Computed values

* CrB-type CaSi (space group Cmcm): PBEsol ρ(300 K) 32.2 μΩ·cm; vs experiment: resistivity = 61.8 μΩ cm (CrB type, 300 K, four-point van der Pauw)
* PdBi (space group P213, no. 198): PBE volume 22.1 Å³ per atom; vs experiment: PdBi (P63/mmc): volume = 22.04 Å³/atom (diffraction)
* Tl4MgTe3 (space group I4/mcm, no. 140): r2SCAN with spin-orbit coupling E_inv (r2SCAN, negative for inverted bands) -0.38 eV
* HgAl2S4 (space group Fd-3m, no. 227): HSE06 computed minimum direct band gap 2.37 eV
* LiTiCuZn (space group F-43m, no. 216): r2SCAN volume 13.8 Å³ per atom
* La4Be2Sb5As3 (space group Pmm2): r2SCAN+rVV10 volume 25.3 Å³ per atom
* K2Cr3SbO8 (space group C2/m), double counting: following, kelvin: 600: PBEsol+DMFT at 600 K magnetic-ion share of the DMFT DOS at the gap edge where that share is smaller (0 if gapless or if a wide band sets the gap) 81 %
* MgSn5O6, nanosheet: PBE0@PBE computed lowest direct bandgap 4.410 eV
* body-centered cubic Na, at 8 GPa: PW91 density of states within about 0.2 eV of the Fermi energy 0.359 states/eV per atom, average vF 11.75 10⁵ m/s, Drude plasma energy ħω_p averaged over directions 7.336 eV, direction-averaged resistivity scaling figure of merit (ρ0λ) 10.45 10⁻¹⁶ Ω m²; vs experiment: Na (Im-3m) at ambient pressure: plasma energy = 5.91 eV (from optical plasma edge, core polarisation neglected)
* Pt2Si (space group I4/mmm), at 2.5 GPa: PBEsol B0 243 GPa
* RuCoIr (space group I4mm, no. 107): PET-OMat-S (machine-learned potential) wavenumber of the lowest-lying optical phonon at the Brillouin zone centre (negative if imaginary) 139.4 1/cm
* Ba2InSbO6 (space group Fm-3m): HSE06 formation energy per atom -2.20 eV per atom